First-principles data

At the r2SCAN+D3(BJ) level, ZrSn2S6 (zirconium tin sulfide) in P-3m1, No. 164 shows an atomic volume of 23 Å³ per atom. At the DFT (r2SCAN) level, BaYCo2O5 (barium yttrium cobalt oxide) in P4/mmm, No. 123 (ferromagnetic) shows an atomic volume of 12 Å³ per atom. In the lab, BaYCo2O5 (P4/mmm) shows a volume of 12.61 Å³/atom (diffraction). According to DFT (r2SCAN), ordered Ga0.5Al0.5P in P3m1, No. 156 (uniaxial strain ε = +1% along [11-20]) has an atomic volume of 20 Å³ per atom. According to DFT (r2SCAN), ZrNiPdAl in P63mc has an atomic volume of 16 Å³ per atom. At the HSE12s level, MoRu3Ge2 in P4/mmm shows an atomic volume of 14 Å³ per atom. At the DFT (r2SCAN) level, La2CoPdGe4Si2 in P4mm, No. 99 (superlattice with 1/1 periodicity) shows an atomic volume of 19 Å³ per atom. According to r2SCAN+rVV10, the Ba-Sr-Pd compound BaSr3Pd in I4mm, No. 107 has an atomic volume of 47 Å³ per atom. At the DFT (r2SCAN) level, Hf3Cu2Zn3 in P-62m shows an atomic volume of 17 Å³ per atom. According to PET-MAD-S 1.6 (machine-learned potential), BaCa2PAs in P4mm, No. 99 has an atomic volume of 37 Å³ per atom. At the r2SCAN+rVV10 level, BiIrO3 (bismuth iridium oxide) in Fd-3m, No. 227 shows an atomic volume of 13 Å³ per atom. At the r2SCAN+D3(BJ) level, Bi3Se3O2 in I4/mmm, No. 139 shows an atomic volume of 23 Å³ per atom. At the DFT (r2SCAN) level, MgCd2S2Te in P3m1, No. 156 (+3% (0001) biaxial strain) shows an atomic volume of 29 Å³ per atom. According to DFT (r2SCAN), NbV2C2 (niobium vanadium carbide) in R-3m, No. 166 has an atomic volume of 11 Å³ per atom. According to r2SCAN+U, CuO in P3121 has an atomic volume of 10 Å³ per atom. As measured, CuO (C2/c) has a volume of 9.85 Å³/atom (diffraction). At the DFT (r2SCAN) level, Hf3TaC4 (hafnium tantalum carbide) in P4/mmm, No. 123 shows an atomic volume of 12 Å³ per atom. According to rSCAN, KNa2BN2 in I4/mmm, No. 139 has an atomic volume of 15 Å³ per atom. According to DFT (r2SCAN), Li8OsO6 (lithium osmium oxide) in P-1, No. 2 has an atomic volume of 8 Å³ per atom. At the hybrid DFT (HSE06) level, NaAuC2 (sodium gold carbide) in P4/mmm, No. 123 (+2% (001) biaxial strain) shows an atomic volume of 19 Å³ per atom. According to DFT (r2SCAN), Ag3B5O9 in P-6m2 has an atomic volume of 14 Å³ per atom. Experimentally, Ag3B5O9 (P212121) has a volume of 10.33 Å³/atom (293 K, diffraction). At the DFT (r2SCAN) level, RaSr2MgSi2O8 in P-3m1 shows an atomic volume of 13 Å³ per atom. At the DFT (r2SCAN) level, SrPd12P6 (strontium palladium phosphide) in R-3m, No. 166 shows an atomic volume of 16 Å³ per atom. According to DFT-PBEsol, Zr2Hg3 in I4/mmm has an atomic volume of 21 Å³ per atom. At the DFT (r2SCAN) level, Ti2MoGe2Si4 in C222, No. 21 (+0.75% (100) biaxial strain) shows an atomic volume of 14 Å³ per atom. According to r2SCAN+rVV10, C13H15Cl4NO4 in P21 has an atomic volume of 11 Å³ per atom.